At the DFT-PBE level, Se (Fd-3m) shows a magnetic moment of 0.00 μB/atom. Experiment gives unstrained Mo (Im-3m) a volume of 15.57 Å³/atom (diffraction). At the DFT-PBEsol level, Mo (Im-3m) (-0.8% biaxial strain in the (001) plane) shows a volume of 15.2 Å³/atom. At the r²SCAN+rVV10 level, KGeBr3 (No. 161) shows a density of 3.45 g/cm³ and a cohesive energy of 3.02 eV/atom. According to DFT-r2SCAN, Li2CuC3N3 (No. 156) has a density of 2.21 g/cm³, an energy above competing phases of 299 meV/atom and a cohesive energy of 5.05 eV/atom. According to DFT-HSE06, vacancy-ordered double perovskite PdCs2Br6 has a computed least direct gap of 1.47 eV. At the r²SCAN's bands fitted to HSE06's (with spin-orbit coupling) level, Tl3SCl (No. 12) shows a band gap of the bands used, in HSE06 with spin-orbit coupling of 0.62 eV. At the DFT-r2SCAN level, PbNi2Gd2 (No. 127) shows a computed band gap of 0.00 eV. At the r²SCAN+rVV10 level, Co7O12 (No. 146) shows a volume of 8.6 Å³/atom. Experimentally, SrS (Fm-3m) at ambient pressure has a band gap of 4.1 eV. At the GW (G0W0 from PBE) level, rock-salt SrS (No. 225) (under an applied pressure of 8 GPa) shows a computed band gap of 3.49 eV. According to DFT-HSE06, La3O3TeI (No. 129) has a computed least direct gap of 3.00 eV. According to DFT-HSE06, TiLi2Te3 (No. 12) has a computed least direct gap of 0.80 eV. According to DFT-HSE06, CuSmBaS3 (No. 63) (remark: 4f levels left out) has a computed band gap of 2.00 eV.